Calculated properties

PrAuAl in Pnma
functional: r2SCAN
unscreened plasma frequency: 3.2 eV
root-mean-square Fermi velocity: 0.33 ×10⁶ m/s
logarithmic average phonon frequency ω_log: 11 meV
root-mean-square phonon energy ħω_2 weighted by electron–phonon coupling: 15 meV
λ⟨ω²⟩: 160 meV²
median phonon energy weighted by α²F(ω)/ω: 9.7 meV

RuCuO₅ in P1̄, No. 2
functional: r2SCAN+rVV10
largest site-resolved magnetic moment: 1.01 μ_B
Js: 0.24 T
absolute value of the spin polarization at EF: 99 %

gamma-CuTi in P4/nmm, No. 129
functional: PBEsol
ΔEf: -0.14 eV/atom
observed: formation enthalpy = -0.0995 eV/atom (powder, high-temperature calorimetry)

PuScLiCl₆ in P3̄1c, No. 163
functional: r2SCAN+U
distance to the convex hull: 20 meV atom⁻¹
calculated density: 3.70 g/cm3